Computed values

formula & space group & functional & static dielectric constant κ & expt. \\
\hline
perovskite potassium cobalt trifluoride & Pm$\bar{3}$m & revPBE+D3 & 8.6 & static permittivity = 7.01 (infrared reflectivity fit) \\
SrCaNCl & R3m & DFT-r2SCAN & 13.1 & - \\